rhombohedral O12S3Y2 in R-3c, no. 167, electrons as charge carriers | r²SCAN with spin–orbit coupling (remark: The electrons are so heavy that they may hop rather than move in bands, which the calculation assumes) | Seebeck coefficient at 600 K and a carrier concentration of 1e+18 cm⁻³: -815 μV K⁻¹ | Seebeck coefficient at 600 K and a carrier concentration of 1e+19 cm⁻³: -617 μV K⁻¹ | Seebeck coefficient at 600 K and a carrier concentration of 1e+20 cm⁻³: -419 μV K⁻¹ | Seebeck coefficient at 600 K and a carrier concentration of 1e+21 cm⁻³: -225 μV K⁻¹
SrNiRh2Ga4 in R-3m | r2SCAN | bare plasma frequency ωpl: 4.34 eV | rms electron group velocity at EF: 5.51 ×10⁵ m/s | product of electrical resistivity ρ and carrier mean free path λ: 16.9 ×10⁻¹⁶ Ω m² | lowest plasma frequency ωp: 1.64 eV | plasma frequency along the direction where it is highest: 5.19 eV | resistivity scaling figure of merit ρλ for the best axis: 12.4 ×10⁻¹⁶ Ω m²
tetragonal Bi2F10Sr7 in I4/mmm, no. 139 | r2SCAN | magnetization M: 0.00 μB per atom
BaSrHfS4 in I4mm | r²SCAN+rVV10 shifted to the HSE06 gap | refractive index at 589 nm (E ⊥ c): 2.71 | refractive index along the c axis at 589 nm: 2.67
La0.75Y0.25VO3 in P21/c, random alloy | r²SCAN+U | volume per atom: 12.0 A^3/atom
orthorhombic Au2LaPd in Pmmn, no. 59 | r2SCAN | density of states at the Fermi level: 0.34 per eV per atom
C13H7Cl2FO2 in P21 | r²SCAN+rVV10 | convex hull distance ΔE_hull: 281 meV/atom | cohesive energy (E_coh): 5.27 eV per atom | ρ_calc: 1.70 g cm⁻³
trigonal CdSe2Zn in P3m1, no. 156, Li-on-Cd substitution (LiCd), under the most favorable growth conditions for the defect | r²SCAN+rVV10 with HSE06 band edges | defect formation energy of the +1 charge state for EF at the valence band edge: 1.11 eV | defect formation energy of the 0 charge state for EF at the valence band edge: 0.83 eV | defect formation energy of the -1 charge state for EF at the valence band edge: 0.94 eV
hexagonal LaRhSn in P-62m, no. 189 | r2SCAN | plasma frequency ωp: 2.7 eV | rms Fermi velocity: 0.25 ×10⁶ m/s | density of states at the Fermi level for both spins: 1.01 per eV per atom | electron-phonon coupling strength: 0.99 | electron–phonon transport coupling constant λtr: 0.89 | phonon energy ħω where cumulative λtr(ω) reaches λtr/2: 11 meV [expt.: electron–phonon coupling constant = 0.47 (single crystal, by McMillan's formula, McMillan formula with mu* = 0.10)]
rhombohedral B3Ga2MgTi in R-3m, no. 166, (0001) facet | r2SCAN | surface energy: 0.54 J/m^2
Rb3Nd2HoTe6 in C2/m | r²SCAN+rVV10 (remark: 4f levels left out) | convex hull distance ΔE_hull: 3 meV/atom | ρ_calc: 5.37 g cm⁻³
orthorhombic Co5Pt in Cmmm, no. 65 | PBEsol | lowest Γ-point phonon frequency excluding acoustic modes (imaginary reported as negative): 126.9 cm^-1
TiCoNiGe in F-43m | r2SCAN | occupation n_4s per Ge atom: 1.4 | centroid of the occupied Ge 4s PDOS (EF = 0): -10.46 eV | occupation n_4p per Ge atom: 3.3 | centroid of the occupied Ge 4p PDOS (EF = 0): -4.79 eV
α-B3BiO6 | r2SCAN | convex hull distance ΔE_hull: 12 meV/atom | cohesive energy (E_coh): 6.09 eV per atom | ρ_calc: 4.93 g cm⁻³ | formation energy with SOC: -2.246 eV per atom [expt.: density = 5.01 g/cm³]
orthorhombic GaMgSrZn2 in Imm2, no. 44 | r2SCAN | average Bader volume per Sr atom: 20.1 Å^3 | average Bader volume per Mg atom: 8.1 Å^3 | average Bader volume per Zn atom: 25.5 Å^3 | average Bader volume per Ga atom: 30.1 Å^3
orthorhombic Ce2LiNaS4 in Imma, no. 74 | r2SCAN | E_f: -2.06 eV per atom